Simulation summary

* calcium orthostannate (Pbam, orthorhombic), Sn self-interstitial, in the growth regime where the defect forms most readily: r²SCAN with HSE06 band edges (remark: further charges may be stable) formation energy with Fermi level at valence band top (charge -2) 13.88 eV
* zinc-blende BeTe (110)/tetragonal InGaAs<sub>2</sub> (112) [zincblende (110)] heterojunction: r²SCAN+rVV10 with dielectric-dependent hybrid r²SCAN band edges (remark: not checked against measurements) valence offset (film less substrate) -0.57 eV, conduction offset (film less substrate) 1.57 eV
* samarium zirconate (1 1 0) surface (Fd-3m, cubic): DFT (r2SCAN) surface energy 1.40 J/m2
* ScYSrTe<sub>4</sub> (P2/m, monoclinic), holes: HSE06 with spin–orbit coupling Seebeck coefficient at 300 K (doping 1e+18 per cm³) 350 μV/K, Seebeck coefficient at 300 K (doping 1e+19 per cm³) 168 μV/K, Seebeck coefficient at 300 K (doping 1e+20 per cm³) 57 μV/K
* beta-gallium oxide, vacancy–S complex (V<sub>Ga</sub>–S<sub>O</sub>): PBE0 (remark: S_O–v_Ga can rearrange into a lower defect; v_Ga can rearrange into a lower defect) binding energy (positive if they attract) (S_O(0) + v_Ga(0) → S_O–v_Ga(0)) 4.09 eV, binding energy (positive if they attract) (S_O(0) + v_Ga(-1) → S_O–v_Ga(-1)) 2.53 eV, binding energy (positive if they attract) (S_O(0) + v_Ga(-3) → S_O–v_Ga(-3)) 0.64 eV
* Au<sub>3</sub>Mg (I4/mmm, tetragonal): DFT (r2SCAN) volume 17.3 Å³/atom; vs measured: Au3Mg (Cmcm): volume = 16.92 Å³/atom (diffraction)
* KCsSiSeS<sub>2</sub> (C2/m, monoclinic), temperature: 300 K: r²SCAN+rVV10 lattice thermal conductivity within one 100 nm grain (a) 0.56 W/(m K), lattice thermal conductivity within one 100 nm grain (b) 0.70 W/(m K), lattice thermal conductivity within one 100 nm grain (c) 0.59 W/(m K)
* PtRhCoTi (Pmmm, orthorhombic): DFT (r2SCAN) elastic constant (C11) 351 GPa, elastic constant (C12) 164 GPa, elastic constant (C13) 177 GPa, elastic constant (C22) 283 GPa, elastic constant (C23) 174 GPa, elastic constant (C33) 338 GPa